Simulation summary

compound & symmetry & case & functional & remark & result & observed \\
\hline
Zr$_{3}$Ti$_{2}$Si$_{3}$ & #193 & - & r2SCAN & - & density 5.38 g/cm3; energy relative to competing phases -3 meV per atom; cohesive energy 5.95 eV atom⁻¹; electronic density of states at the Fermi level N(E$_{F}$) 0.43 per eV per atom & - \\
HfPt$_{5}$Zn$_{2}$ & #139 & - & r2SCAN & - & density 17.59 g/cm3; energy relative to competing phases 32 meV per atom; cohesive energy 5.57 eV atom⁻¹; electronic density of states at the Fermi level N(E$_{F}$) 0.34 per eV per atom & - \\
MnIrP & #129 & - & r2SCAN & - & net spin moment 0.00 μB per atom & - \\
Rh3Ag & P4/mmm & - & PBEsol & - & lowest optical-branch frequency at the BZ center (negative for an imaginary mode) 105.1 cm-1; ab-plane electron-phonon resistivity at 300 K 6.574 uOhm cm; c-axis ρ$_{e}$-ph at 300 K 8.376 uOhm cm; EPC constant λ 0.250; conduction-electron mean free path at 300 K 9.585 nm & - \\
WB$_{2}$Se$_{3}$S & #156 & - & a thermal average over PBEsol's bands (fitted to HSE06's) & - & m*$_{h}$,cond (HSE06 bands) 0.670 m_0 & - \\
LiSnP & #186 & - & LAK & - & mean atomic volume 24.6 Å³/atom & - \\
ZrHfC & #160 & - & PBEsol & - & ρ(300 K) 22.3 uOhm cm & - \\
PdAg2Sn & Fm-3m & - & PET-MAD-S 1.6 (machine-learned potential) & without LO-TO splitting & highest phonon wavenumber at q = 0 (without LO–TO splitting) 148 cm-1 & - \\
YInSb2O8 & P2 & - & r2SCAN & - & net spin moment 0.00 μB per atom & - \\
GaAl2N3 & I4/mmm & +1% uniaxial strain along [100] & PBE & - & computed minimum vertical band gap 3.268 eV & GaAl2N3 (alloy, P63mc): band gap 4.87 eV (film, optical transmittance and reflectance) \\
Ti2AlN & P63/mmc & +1.2% biaxial strain in the (0001) plane & PBEsol & - & ρ(300 K) 18.5 uOhm cm & unstrained Ti2AlN (MAX phase, P63/mmc): resistivity 35.002 μΩ cm (polycrystal, conductivity of a pellet) \\
TiPtSe$_{4}$ & #10 & - & r2SCAN & doubtful & near-Fermi-level density of states (DOS, window half-width ≈ 0.2 eV) 0.143 states/eV per atom & - \\
Ba$_{5}$Ga & #123 & - & r2SCAN & - & largest atom-resolved magnetic moment 0.23 μ_B; J$_{s}$ 0.00 T; magnitude of the spin polarization at the Fermi level 37 %; energy by which FM order is favored over the best competing order 96.5 meV per magnetic atom & - \\
Gd$_{2}$AgAu$_{2}$ & #71 & - & r2SCAN & - & density 11.66 g/cm3; cohesive energy 4.21 eV atom⁻¹; electronic density of states at the Fermi level N(E$_{F}$) 0.57 per eV per atom & - \\
TaRu$_{3}$ & #221 & - & r2SCAN & - & density 13.85 g/cm3; cohesive energy 6.91 eV atom⁻¹; electronic density of states at the Fermi level N(E$_{F}$) 1.02 per eV per atom & - \\
AgZnVO$_{4}$ & #7 & - & r2SCAN & - & E$_{f}$ -1.79 eV atom⁻¹ & - \\